Reported measurements

formula, source, cell volume [Å³]
"Rb2U3MnO11 (R-3c, hexagonal axes, Z = 6, 296 K, diffraction)", measured, 1522
"Y7FeI12 (R-3, hexagonal axes, 60 atoms per cell, single crystal, single-crystal X-ray diffraction)", measured, 2176